First-principles data

crystal	symmetry	system	experimental value	method	remark	result
YSc3(BO3)4	R32	-	-	r²SCAN	-	strongest IR peak position 1243 cm^-1; maximum IR mode intensity 10613 km/mol; summed IR intensity ΣI_IR 21634 km/mol; wavenumber of the highest-lying longitudinal polar phonon 1420 cm^-1
SrCuSeF	P4/nmm, tetragonal	-	SrCuSeF (P4/nmm): band gap = 2.8 eV (film, UV-vis-NIR optical transmission)	HSE	-	calculated minimum direct band gap 2.49 eV; calculated band gap in the presence of spin-orbit coupling 2.45 eV
SrCaO₂	R-3m, rhombohedral	evaluated at temperature T = 600 K	-	r²SCAN	-	phonon thermal conductivity along the a axis 4.0 W/(m K); b-direction phonon thermal conductivity kph 4.0 W/(m K); lattice part of the thermal conductivity along c 4.0 W/(m K)
M'-type terbium tantalate	-	-	-	r²SCAN	-	electron Fröhlich coupling constant 3.13; electron polaron binding energy 231 meV; electron-polaron mass m_pol 3.5 m_0; hole Fröhlich coupling constant 3.47; hole polaron binding energy 258 meV; polaron effective mass mp* (holes) 4.8 m_0
C₈H₁₀Cl₂O₄Pb₂	P2₁/c, monoclinic	-	-	r2SCAN+rVV10	-	stiffness coefficient c44 14.9 GPa; stiffness coefficient c55 16.2 GPa; stiffness coefficient c66 13.6 GPa; stiffness coefficient c15 15.8 GPa; stiffness coefficient c25 8.2 GPa; stiffness coefficient c35 3.0 GPa
Ag₂Au₉Zn₄	P-3m1, trigonal	-	-	r²SCAN	-	unscreened Drude plasma frequency ħω_p 7.06 eV; lowest unscreened intraband plasma energy over electric-field directions 6.41 eV; localised surface plasmon Q factor (−ε1/ε2) for 633 nm light 2.1; solar absorptance αs (opaque) 17 %; light transmittance τv of a 10 nm layer 37 %; spectral width of the hyperbolic regime 0.00 eV
AuAlTe₂	P4₂/m, tetragonal	Te monovacancy (V_Te)	-	DD-RSH-CAM	further charges may be stable	(2+/0) charge transition level above the VBM 0.46 eV; (2+/0) charge transition level below the CBM 2.35 eV
La₆As₃PS₂	C2/m, monoclinic	-	-	r2SCAN+rVV10	-	K0 78 GPa
BaAu₃Ge	I4mm, tetragonal	-	-	HSE	-	calculated band gap Eg 0.00 eV
Ra4BaThMo2O12	P-1	-	-	HSE	-	K 105 GPa; HSE06 shear modulus G 39 GPa; elastic modulus E at the HSE06 level 105 GPa
Co₇Si	Fm-3m, cubic	-	-	r²SCAN	-	stiffness coefficient c11 255 GPa; stiffness coefficient c12 180 GPa; stiffness coefficient c44 147 GPa
Al₃GaP₂As₂	Amm2, orthorhombic	ε_[100] = +0.8%, uniaxial	-	GGA-PBEsol	-	min. optical phonon freq. at Γ (imag. as negative) 73.04 cm^-1
zinc-blende cadmium telluride	-	diffusion of interstitial As, 1+ charge state	-	HSE	-	3D migration barrier 0.62 eV
AcTcO4Br	C2/m	-	-	HSE	-	calculated minimum direct band gap 1.91 eV
Al₃.₅Ni₀.₅C₃	R-3m, rhombohedral	randomly substituted solid solution	-	HSE	-	calculated band gap Eg 0.89 eV
TiPdB	Cmcm, orthorhombic	-	-	r²SCAN	-	lightness in the CIE L*a*b* color space 78; a* coordinate in CIELAB color space -1; CIELAB yellow-blue coordinate b* 2; C* (CIELAB color) 2
Li₄ThSe₄	C2/m, monoclinic	-	-	r²SCAN	-	average volume of lithium atoms by Bader partitioning 4.2 Å^3; average volume of thorium atoms by Bader partitioning 21.5 Å^3; average volume of selenium atoms by Bader partitioning 43.2 Å^3
La₂Mg₃Ga₂	C2/m, monoclinic	-	-	r²SCAN	-	lightness in the CIE L*a*b* color space 83; a* coordinate in CIELAB color space -3; CIELAB yellow-blue coordinate b* 2; C* (CIELAB color) 4
P63/mmc La(0001) on P3121 BaZnO2(10-10)	-	-	-	r2SCAN+rVV10 with HSE06 band edges	this method failed a lab check: a barrier's change between two metals on one substrate	n-type barrier height 0.16 eV; p-type barrier height 3.82 eV
trigonal SrZn₂P₂ (0001) covered by fcc Cu (110)	-	-	-	r2SCAN+rVV10 with HSE06 band edges	this method failed a lab check: a barrier's change between two metals on one substrate	n-type barrier height 0.649 eV; p-type barrier height 0.796 eV
CaPd₂Bi	Pmmn, orthorhombic	-	-	r²SCAN	-	electronic density of states N(EF) with SO coupling 0.46 per eV per atom
LaRu₂Ge	Cmcm, orthorhombic	-	-	OFR2	doubtful: it includes the strain energy of another functional's geometry	E_form -0.46 eV per atom
KLuMo2O8	Pbcn	-	-	r²SCAN	-	electron effective mass m* 5.20 m_0
PdCo₂PtGe₂	Amm2, orthorhombic	under an applied pressure of 1.5 GPa	-	GGA-PBEsol	-	atomic volume 13.3 Å3/atom
Ag5Au2Zn5	C2/m	-	-	r²SCAN	-	unscreened Drude plasma frequency ħω_p 7.81 eV; lowest unscreened intraband plasma energy over electric-field directions 7.07 eV; localised surface plasmon Q factor (−ε1/ε2) for 633 nm light 2.3; solar absorptance αs (opaque) 19 %; light transmittance τv of a 10 nm layer 39 %; spectral width of the hyperbolic regime 0.00 eV
BaMnWO₆	P312, trigonal	-	-	PBEsol+U+SOC	doubtful	electron effective mass m* 2.88 m_0
SrBe(OH)₄	I4₁/acd, tetragonal	-	-	r2SCAN shifted to the HSE06 gap	-	refractive index in the long-wavelength limit 1.55; high-frequency relative permittivity 2.41; index of refraction n for 589 nm light 1.56; long-wavelength birefringence 0.017; 589 nm birefringence 0.016; Abbe coefficient 70
Cd7Sn	Fm-3m	on the lattice of Ag7Sn	-	r²SCAN	-	DOS near EF (about ±0.2 eV) 0.291 states/eV per atom
BaSrAg2H6	C2/c	-	-	r²SCAN	-	distance to the convex hull 62 meV/atom; cohesive energy of the solid 2.69 eV per atom; ρ_calc 4.79 g/cm³
Pd₈Ga₂Bi	C2/m, monoclinic	-	-	r²SCAN	-	lightness in the CIE L*a*b* color space 81; a* coordinate in CIELAB color space 0.00; CIELAB yellow-blue coordinate b* 6; C* (CIELAB color) 6
magnesium ferrite (MgFe₂O₄)	Cmcm, orthorhombic	-	-	r2SCAN+U	-	stiffness coefficient c11 396 GPa; stiffness coefficient c12 89.4 GPa; stiffness coefficient c13 91.4 GPa; stiffness coefficient c22 359 GPa; stiffness coefficient c23 139 GPa; stiffness coefficient c33 322 GPa
CaPtAl	Pnma, orthorhombic	-	-	r²SCAN	-	optical reflectivity R at 450 nm 49 %; optical reflectivity R at 550 nm 51 %; optical reflectivity R at 633 nm 59 %; optical reflectivity R at 650 nm 60 %